Experimental results

Experiment gives NaAlSi3O8 (P-1, 26 atoms per cell, diffraction) a volume of the unit cell of 332 Å³. Experiment gives K5YNi2N12O24 (Pn-3, Z = 2, diffraction) a volume of the unit cell of 1110 Å³. Experiment gives Sc11Os4 (Fm-3m, 120 atoms per cell, diffraction) a volume of the unit cell of 2380 Å³. Experiments find that SiPb2S4 (P21/c, 28 atoms per cell, diffraction) has a volume of the unit cell of 684 Å³. Experiments find that Dy5Ir4Si10 (Sc5Co4Si10 type, P4/mbm, Z = 2) has a volume of the unit cell of 670 Å³. Experiment gives CoS (P63/mmc, 4 atoms per cell, diffraction) a volume of the unit cell of 51 Å³. Experiment gives Ba2TiSi2O8 (P4bm, Z = 2, diffraction) a volume of the unit cell of 420 Å³. Experiments find that MgPr (Pm-3m, Z = 1, experiment quoted from Pearson's Handbook) has a volume of the unit cell of 60 Å³. Experiments find that Ti3Sn (D0_19, P63/mmc, Z = 2) has a volume of the unit cell of 144 Å³. Experiments find that Pr (β, fcc, Fm-3m, 4 atoms per cell, 293 K) has a volume of the unit cell of 137 Å³. Experiment gives TmPO4 (I41/amd, Z = 4, diffraction) a volume of the unit cell of 279 Å³. Experiment gives Cu (Fm-3m, 4 atoms per cell, 180 K, diffraction) a volume of the unit cell of 46 Å³. Experiments find that La2Ti2SiO9 (C2/m, Z = 4, diffraction) has a volume of the unit cell of 696 Å³. Experiments find that TbPO4 (tetragonal, I41/amd, 24 atoms per cell) has a volume of the unit cell of 292 Å³. Experiment gives NaNd2RuO6 (P21/c, Z = 2, diffraction) a volume of the unit cell of 256 Å³. Experiment gives LiCrTe2 (P-3m1, Z = 1, powder, 300 K, synchrotron X-ray diffraction) a volume of the unit cell of 90 Å³.